Computed values

With r2SCAN+U, we obtain for MgO4Ti2 (No. 88) an average linear thermal expansion coefficient at 300 K of 5.3 ppm/K, a linear thermal expansivity α averaged over the range 300–1000 K of 6.9 ppm/K, a mean linear CTE at 300 K (full QHA) of 5.4 ppm/K, an average Gruneisen parameter at 300 K of 0.92, an isochoric temperature derivative of pressure at 300 K of 2.5 MPa/K and a zero-point volume expansion of 0.75 % of volume.
With r2SCAN, we obtain for A15 GeMo3 an average linear thermal expansion coefficient at 300 K of 6.4 ppm/K, a linear thermal expansivity α averaged over the range 300–1000 K of 6.8 ppm/K, a mean linear CTE at 300 K (full QHA) of 6.6 ppm/K, an average Gruneisen parameter at 300 K of 1.86, an isochoric temperature derivative of pressure at 300 K of 4.8 MPa/K and a zero-point volume expansion of 0.30 % of volume.
Calculations on Ge3Si (No. 115) with r2SCAN yield an average linear thermal expansion coefficient at 300 K of 5.4 ppm/K, a linear thermal expansivity α averaged over the range 300–1000 K of 6.1 ppm/K, a mean linear CTE at 300 K (full QHA) of 5.5 ppm/K, an average Gruneisen parameter at 300 K of 0.75, an isochoric temperature derivative of pressure at 300 K of 1.2 MPa/K and a zero-point volume expansion of 0.42 % of volume.
With r2SCAN, we obtain for HfNTi2 (No. 65) an average linear thermal expansion coefficient at 300 K of 5.9 ppm/K, a linear thermal expansivity α averaged over the range 300–1000 K of 6.7 ppm/K, a mean linear CTE at 300 K (full QHA) of 6.1 ppm/K, an average Gruneisen parameter at 300 K of 1.18, an isochoric temperature derivative of pressure at 300 K of 2.8 MPa/K and a zero-point volume expansion of 0.45 % of volume.
Calculations on Sc6WO12 (R-3) with r2SCAN yield an average linear thermal expansion coefficient at 300 K of 7.2 ppm/K, a linear thermal expansivity α averaged over the range 300–1000 K of 8.6 ppm/K, a mean linear CTE at 300 K (full QHA) of 7.3 ppm/K, an average Gruneisen parameter at 300 K of 1.38, an isochoric temperature derivative of pressure at 300 K of 3.8 MPa/K and a zero-point volume expansion of 0.74 % of volume.
Calculations on clinoenstatite (MgSiO3) (P21/c) with r2SCAN yield an average linear thermal expansion coefficient at 300 K of 8.5 ppm/K, a linear thermal expansivity α averaged over the range 300–1000 K of 10.3 ppm/K, a mean linear CTE at 300 K (full QHA) of 9.0 ppm/K, an average Gruneisen parameter at 300 K of 1.05, an isochoric temperature derivative of pressure at 300 K of 2.7 MPa/K and a zero-point volume expansion of 0.92 % of volume. Experimentally, MgSiO3 (P21/c) has a linear thermal expansion coefficient of 13.5 10⁻⁶/K (clinoenstatite, mean up to 1000 C, approximate). Experimentally, MgSiO3 (enstatite, Pbca) has a Grüneisen parameter of 1.23 (300 K).
With r2SCAN, we obtain for TiNiSi-type MnNiSi an average linear thermal expansion coefficient at 300 K of 11.8 ppm/K, a linear thermal expansivity α averaged over the range 300–1000 K of 13.1 ppm/K, a mean linear CTE at 300 K (full QHA) of 12.6 ppm/K, an electronic part of the thermal expansion of 0.2 ppm/K, an average Gruneisen parameter at 300 K of 1.71 and an isochoric temperature derivative of pressure at 300 K of 5.2 MPa/K.
With r2SCAN, we obtain for scheelite-type BaMoO4 an average linear thermal expansion coefficient at 300 K of 11.5 ppm/K, a mean linear CTE at 300 K (full QHA) of 12.3 ppm/K, an average Gruneisen parameter at 300 K of 1.12, an isochoric temperature derivative of pressure at 300 K of 2.1 MPa/K, a zero-point volume expansion of 0.55 % of volume and a V(300 K) of 16.98 A^3/atom. In the lab, it shows a linear thermal expansion coefficient of 8.53 10⁻⁶/K (powder, 298 to 1273 K, high-temperature X-ray diffraction) and a volume of 16.67 Å³/atom (298 K, diffraction).
Calculations on sanbornite (BaO5Si2) with r2SCAN yield an average linear thermal expansion coefficient at 300 K of 12.0 ppm/K, a linear thermal expansivity α averaged over the range 300–1000 K of 13.2 ppm/K, a mean linear CTE at 300 K (full QHA) of 12.8 ppm/K, an average Gruneisen parameter at 300 K of 1.11, an isochoric temperature derivative of pressure at 300 K of 2.0 MPa/K and a zero-point volume expansion of 0.75 % of volume. In experiments on it, the linear thermal expansion coefficient is 14.1 10⁻⁶/K.
With r2SCAN, we obtain for monoclinic Gd2O3 (No. 12) an average linear thermal expansion coefficient at 300 K of 8.3 ppm/K, a linear thermal expansivity α averaged over the range 300–1000 K of 9.3 ppm/K, a mean linear CTE at 300 K (full QHA) of 8.6 ppm/K, an average Gruneisen parameter at 300 K of 1.45, an isochoric temperature derivative of pressure at 300 K of 3.5 MPa/K and a zero-point volume expansion of 0.59 % of volume. As measured, it has a linear thermal expansion coefficient of 10.5 10⁻⁶/K (monoclinic, mean).